Calculated properties

crystal, space group, system, theory, volume per atom [Å³ per atom], experiment
Pd9Hg2Pb, I4mm, -, DFT (r2SCAN), 16.4, -
TlCl, Fm-3m, -, WC, 31.1, TlCl (Pm-3m): volume 29.68 Å³/atom (diffraction)
SrMn2O4, Ama2, -, r²SCAN+U+rVV10, 11.7, -
CsCrCl3, C2/c, -, DFT (PBE), 30.2, CsCrCl3 (P63mc): volume 28.38 Å³/atom (diffraction)
PbBeGeO4, Cc, -, DFT (PBEsol), 13.1, -
Al4As3Sb, I-42m, -, DFT (LDA), 23.7, -
MnUNSe, P4/nmm, -, r²SCAN+rVV10, 16.6, -
Ba4ZrB9N9F12, C2, -, DFT (r2SCAN), 13.0, -
GdMgCu4, F-43m, -, DFT (r2SCAN), 15.5, -
cubic BAs, -, +1.6% strain applied along the [001] axis, DFT (PBEsol), 13.7, unstrained BAs (F-43m): volume 13.63 Å³/atom (diffraction)
SrPd3H, P4mm, -, DFT (r2SCAN), 15.2, -
CaNi2Si2, I4/mmm, -, DFT (PBEsol), 14.9, -
B2 NiAl, Pm-3m, -, DFT (PBEsol), 11.7, volume 11.96 Å³/atom (diffraction)
Lu2Ni12P7, P-6, -, DFT (r2SCAN), 12.0, -
Mg3ZnO4, P4/mmm, -1.6% biaxial strain in the (001) plane, DFT (PBEsol), 9.3, -
Cd2AsCl, P-4m2, -, r²SCAN+rVV10, 28.0, -
SrPbBr2I2, C2/m, -, PET-OMAD-S+D3(BJ) (machine-learned potential), 37.3, -
A15 Mo3Ir, -, -, DFT (PBEsol), 15.1, -
Ti4SnC3, R-3m, -, DFT (r2SCAN), 12.6, -
SnBrF, Ama2, -, DFT (r2SCAN), 27.6, -
LiBSiO4, I-4, at 15 GPa, PET-OMat-S (machine-learned potential), 8.6, LiBSiO4 (I-4) at ambient pressure: volume 9.29 Å³/atom (diffraction)
Ta2BC, Cmcm, -, DFT (r2SCAN), 11.3, -
ThReOsP2, P4/nmm, -, DFT (r2SCAN), 16.9, -
SrMgIn3, I-4m2, -, DFT (r2SCAN), 27.9, -
ZrNi4As2, P42/mnm, -, DFT (r2SCAN), 13.2, -
Ba4Fe3TiO12, Cm, -, DFT (r2SCAN), 13.2, -
ScY2GaN4, R-3m, -, PET-OMAD-S+D3(BJ) (machine-learned potential), 11.9, -
CaGe2, I4/mmm, -, DFT (PBEsol), 23.5, -
L12 Zr3Al, -, at a pressure of 6 GPa, DFT (PBE), 19.9, Zr3Al (Pm-3m) at ambient pressure: volume 21.18 Å³/atom (diffraction)
Hf2TiCN2, P3m1, -, PET-OMat-S (machine-learned potential), 11.3, -
B2 CdAg, -, -, PBE+D3(BJ), 18.4, volume 18.46 Å³/atom (diffraction)
NaMg2Pd2Pt, P4/mmm, -, DFT (r2SCAN), 16.5, -